The electron affinity of the hydrogen atom is 0.75 eV. Helium has no positive electron affinity: its atomic anion is unbound. The electron affinity of lithium is 0.62 eV. Beryllium has no positive electron affinity: its atomic anion is unbound. The measured electron affinity of boron is 0.28 eV. The measured electron affinity of carbon is 1.26 eV.